First-principles data

Compound & Symmetry & System & measured & Method & Remark & Result \\
\hline
Rb$_2$Li$_2$Mg$_3$H$_3$F$_7$ & Immm & - & - & the Bethe-Salpeter equation (on r²SCAN's bands) & - & Bethe-Salpeter binding energy E$_b$ of the first singlet exciton 1.601 eV; energy of the lowest singlet exciton relative to the lowest triplet 1161.6 meV; lowest bright exciton oscillator strength for optimally polarised light 16.7 per nm³; total oscillator strength per unit volume of the lowest-energy bright exciton 5.55 per nm³; E(first non-dark singlet) − E(S$_1$) 0.000 meV; first bright exciton energy above S$_1$ 0.000 meV \\
Ba2Ca & R-3m & - & - & DFT-r2SCAN & metallic, and in good metals electrons carry most of the heat & B/G ratio 2.73; compressional wave velocity 2.21 km s⁻¹; transverse sound velocity 1.10 km s⁻¹; average sound velocity 1.23 km s⁻¹; Debye temperature T$_D$ 94 K; minimum phonon thermal conductivity 0.16 W m⁻¹ K⁻¹ \\
Sr$_2$Cu$_3$Ga$_5$ & P-4m2 & - & - & DFT-r2SCAN & - & bare Drude plasma energy 4.91 eV; minimum unscreened plasma energy over polarizations 2.37 eV; lowest plasmon excitation energy 12.53 eV; quasi-static Q$_{LSPR}$ (−ε$_1$/ε$_2$) at 633 nm 0.45; solar-weighted absorptance of an optically thick sample 35 %; visible light transmission (VLT) through a 10 nm film 21 % \\
Li$_2$RhF$_6$ & P4$_2$/mnm & - & - & DFT-r2SCAN & - & opposite-spin valence band edge below the VBM 0.36 eV; opposite-spin conduction band edge above the CBM 2.26 eV \\
RuPtGaAl & Pmmm & - & - & DFT-r2SCAN & - & Drude plasma energy ħΩ_p 4.67 eV; Fermi velocity v$_F$ (rms) 8.09 ×10⁵ m/s; resistivity–mean free path product (ρλ) 19.6 ×10⁻¹⁶ Ω m²; plasma frequency along the direction where it is lowest 4.36 eV; Drude plasma energy (maximum over directions) 5.03 eV; ρ × λ (best axis) 17.8 ×10⁻¹⁶ Ω m² \\
SrCa$_3$SiGeO$_8$ & C2 & - & - & HISS & - & B$_0$ 102 GPa \\
CaScIn$_4$O$_8$ & R3m & - & - & DFT-r2SCAN & - & ε″ (interband, 0.5 eV) 0.00; ε″ (interband, 0.75 eV) 0.00; ε″ (interband, 1 eV) 0.17; ε″ (interband, 1.25 eV) 4.1; ε″ (interband, 1.5 eV) 2.9; ε″ (interband, 2 eV) 0.44 \\
RbV$_5$S$_8$ & Cm & - & - & DFT-r2SCAN & - & 1D u$_{rms}$(Rb) at 0 K 0.051 Å; 1D u$_{rms}$(V) at 0 K 0.044 Å; 1D u$_{rms}$(S) at 0 K 0.048 Å \\
NiCO3 & R-3c & - & - & GW (G0W0 from r²SCAN) & - & theoretical electronic band gap 5.42 eV \\
ZnTi$_6$N$_4$ & Cmcm & - & - & phonons alone in r²SCAN, at 300 K & - & electronic mean free path ℓ at room temperature calculated with r²SCAN 3.9 nm \\
C$_{14}$H$_{24}$Si$_2$ & C2/m & - & - & TASK & - & theoretical E$_g$ (direct) 5.661 eV \\
MgNi$_4$O$_8$ & R-3m & - & - & r²SCAN+U & - & modulus of elasticity in shear 76.5 GPa; Young's modulus of elasticity 191 GPa; ν 0.25; mass per unit volume 4.81 g/cm³; bulk modulus of elasticity 120 GPa; universal anisotropy 1.1 \\
3R-WS$_2$ & - & - & - & r²SCAN+rVV10 & - & specific heat capacity at room temperature 0.255 J/(g K) \\
C$_{24}$H$_{18}$CuN$_2$O$_8$ & P-1 & - & - & r²SCAN+rVV10 & - & V$_{zz}$ at the N nucleus -5.82 ×10²¹ V/m²; (V$_{xx}$ − V$_{yy}$)/V$_{zz}$ at the N site 0.14; N NQCC (absolute value) 2.88 MHz; highest ν$_{NQR}$(N) 2.25 MHz; V$_{zz}$ at the Cu nucleus -8.90 ×10²¹ V/m²; (V$_{xx}$ − V$_{yy}$)/V$_{zz}$ at the Cu site 0.29 \\
Ag$_2$HgGeTe$_2$Se$_2$ & C2 & - & - & HSE06+SOC & - & thermopower of the undoped material at room temperature assuming DOS-proportional scattering -760 μV K⁻¹; thermopower of the undoped material at 600 K assuming DOS-proportional scattering -397 μV K⁻¹; thermopower of the undoped material at 900 K assuming DOS-proportional scattering -265 μV K⁻¹ \\
β-Y(BH$_4$)$_3$ & - & - & - & DFT-r2SCAN & - & ε$_s$ 5.0 \\
Sr$_3$AlAs$_3$ & Cmce & V$_\text{Al}$ center, at the chemical potential limit most favorable to the defect & - & r²SCAN+rVV10 with HSE06 band edges & further charges may be stable & formation energy with the Fermi level at midgap 1.37 eV \\
Co$_5$Ni$_2$Rh & Pmmn & - & - & DFT-r2SCAN & - & formation energy -0.01 eV atom⁻¹ \\
Ag$_2$MgGeSe$_4$ & I-4 & T = 300 K & - & r²SCAN+rVV10 & - & heat-carrier mean free path (median) 2.3 nm; median group velocity of heat-carrying phonons 1.2 km s⁻¹; median lifetime of heat-carrying phonons 2.0 ps \\
BaMnMoO$_6$ & P312 & - & - & r²SCAN+SOC & - & m$_L$(Mo) with spins along the c direction -0.003 μB; m$_{orb}$(Mo) for M ∥ [1 −1 0] -0.001 μB \\
Sn(110)/B$_4$C(010) interface & - & - & - & r²SCAN+rVV10 & - & minimum atom–atom distance between film and substrate 2.23 Å \\
rhombohedral AgBiSe2 & R-3m & - & - & r²SCAN shifted to the HSE06 gap & - & refractive index in the long-wavelength limit 4.25; high-frequency dielectric constant ε$_∞$ 18.1; n at 589 nm 6.03; birefringence in the long-wavelength limit 0.175; Δn(589 nm) 0.038; optical absorption edge at 1 μm⁻¹ (direct transitions only) 1.40 eV \\
Na$_3$Ag$_5$Cl$_8$ & R-3m & - & - & DFT-r2SCAN & - & V$_{zz}$ at the Na nucleus -0.033 ×10²¹ V/m²; (V$_{xx}$ − V$_{yy}$)/V$_{zz}$ at the Na site 0.83; Na NQCC (absolute value) 0.083 MHz; highest ν$_{NQR}$(Na) 0.046 MHz \\
K$_3$RbF$_4$ & Cmmm & - & - & DFT-PBEsol & - & lowest optical-branch frequency at the BZ center (negative for an imaginary mode) 75.08 cm^-1; mean electronic dielectric constant ε$_∞$ 2.058; n$_∞$ (orientational average) 1.434 \\
Cs$_4$KReO$_6$ & C2/m & - & - & DFT-r2SCAN & - & volume 21.0 Å^3/atom \\
defect chalcopyrite ZnGa$_2$S$_4$ & - & V$_\text{S}$ center & - & DD-RSH-CAM & further charges may be stable & (2+/0) defect level above the top of the valence band 1.67 eV; (2+/0) defect level below the bottom of the conduction band 2.49 eV; (0/2-) defect level above the top of the valence band 3.38 eV; (0/2-) defect level below the bottom of the conduction band 0.77 eV \\
WN(10-10)/BaS(100) interface & - & - & - & r²SCAN+rVV10 & this method failed a lab check: work of separation & interface separation energy 0.81 J/m² \\
Cs$_2$CdFe$_3$F$_{12}$ & C2/m & - & - & r²SCAN+U & - & electron density-of-states effective mass 39 m₀; N$_c$ at room temperature 6.1e+21 per cm³; separation between the lowest conduction band and the next one of the same spin 0.00 eV; energy offset to the CBM of the other spin channel 0.01 eV; m$_h$* 29 m₀; valence band DOS mass 13 m₀ \\
CuMoO3F2 & P21/m & - & - & DFT-HSE06 & - & max abs(m) in Cu atomic spheres 0.80 μB \\
SrMgAg$_5$ & I-4m2 & - & - & DFT-PBEsol & - & isotropic shear modulus μ (Hill approximation) 25.39 GPa; Hill Young's modulus E$_H$ 68.12 GPa; elastic constant C$_{11}$ 103.9 GPa; elastic constant C$_{12}$ 67.69 GPa; elastic constant C$_{13}$ 42.91 GPa; elastic constant C$_{33}$ 129.6 GPa \\
tetragonal Mo$_5$Si$_3$ & - & P = 2 GPa & Mo5Si3 (I4/mcm) at ambient pressure: volume 14.17 Å³/atom (diffraction) & MACE-MPA-0 (machine-learned potential) & - & volume 14.2 Å^3/atom \\
Hf$_5$Ge$_3$ & P6$_3$/mcm & - & - & DFT-r2SCAN & - & compressive thermal stress along a per unit temperature rise in a fixed cell at room temperature 2.8 MPa/K; ∂P$_b$/∂T at constant strain at room temperature 2.8 MPa/K; thermal pressure coefficient along the c axis at room temperature 4.0 MPa/K \\